| compound | space group | system | theory | remark | result | lab value |
|---|---|---|---|---|---|---|
| Nb₂AuN | Cmcm | - | r²SCAN | - | formation energy per atom -0.73 eV atom⁻¹ | - |
| Ba$_{3}$Ga$_{2}$Si$_{3}$ | Cmcm | - | r²SCAN | - | interband contribution to ε$_{2}$ at 0.5 eV 23; interband contribution to ε$_{2}$ at 0.75 eV 19; interband contribution to ε$_{2}$ at 1 eV 14; interband contribution to ε$_{2}$ at 1.25 eV 14; interband contribution to ε$_{2}$ at 1.5 eV 14; interband contribution to ε$_{2}$ at 2 eV 17 | - |
| SiGeS4 | C2 | - | MACE-MPA-0 (machine-learned potential) | - | K$_{0}$ 23 GPa | - |
| tetragonal niobium arsenide (001)/orthorhombic iron diphosphide (101) contact | - | - | r2SCAN+rVV10 with HSE06 band edges | this method failed a lab check: a barrier's change between two metals on one substrate | Schottky barrier to the conduction band 0.75 eV; Schottky barrier to the valence band 0.86 eV | - |
| KAu$_{3}$Sn$_{3}$ | Pmmn | (100) surface, 4.7 Å thick | r²SCAN | - | average nearest-neighbour interatomic distance 2.778 Å; extent of the slab's atomic coordinates along the surface normal 3.895 Å; shortest interatomic distance 2.659 Å | - |
| Y$_{2}$Ni$_{3}$PtIn$_{2}$ | P3m1 | - | r²SCAN | - | mean Y Bader volume 14.9 Å³; mean Ni Bader volume 17.0 Å³; mean Pt Bader volume 25.2 Å³; mean In Bader volume 20.2 Å³ | - |
| SnSiGe$_{5}$C | Pm | - | PBEsol | - | highest Γ-point phonon frequency of the simulation cell 617.7 cm^-1; excess enthalpy over a mechanical mixture of Pm SnSi$_{6}$C and Pm SnGe$_{6}$C 11.66 meV atom⁻¹ | - |
| Ag$_{2}$Bi$_{2}$Al$_{2}$S$_{3}$Cl$_{8}$ | P$\bar{6}$2c | - | r2SCAN+rVV10 | - | computed smallest direct gap including spin–orbit coupling (SOC) 1.39 eV | band gap 2.2 eV (powder, diffuse reflectance) |
| Ca2YSn9 | P4/mmm | 119Sn Mössbauer spectrum | r²SCAN | - | site-averaged isomer shift δ$_{IS}$ (CaSnO$_{3}$ or SnO$_{2}$ reference) 2.54 mm/s | - |
| C16 Zr2Ni | I4/mcm | neutral Ni vacancy, Ni-rich | r²SCAN | - | E$_{form}$ 1.92 eV | - |
| ZnNi$_{9}$O$_{10}$ | P$\bar{1}$ | (2$\bar{2}$1) surface | r2SCAN+U | - | surface energy 1.10 J/m2 | - |
| HfPt$_{5}$ | Cmmm | - | HSE06 | - | electronic density of states near the Fermi level (within about 0.2 eV) 0.534 states/eV per atom | - |
| Cs$_{3}$MnO$_{4}$ | Pnma | - | r2SCAN+U | - | formation energy per atom -1.79 eV atom⁻¹ | - |
| PbMgF$_{6}$ | R$\bar{3}$ | - | r2SCAN+rVV10 | - | net magnetic moment μ 0.00 Bohr magnetons per atom | - |
| Tl3UGe2Te6 | C2/m | - | r2SCAN+rVV10 | - | E$_{hull}$ 41 meV atom⁻¹; cohesive energy E$_{c}$ 3.42 eV atom⁻¹; density ρ 7.53 g/cm3; E$_{form}$ (SOC) -0.377 eV atom⁻¹ | - |
| Nb$_{5}$Al$_{2}$C$_{3}$ | R$\bar{3}$m | - | r²SCAN | - | V$_{zz}$(Al) -4.12 ×10²¹ V/m²; EFG asymmetry parameter η at the Al site 0.00; absolute value of the nuclear quadrupole coupling constant of aluminum 14.6 MHz; highest ν$_{NQR}$(Al) 4.39 MHz | - |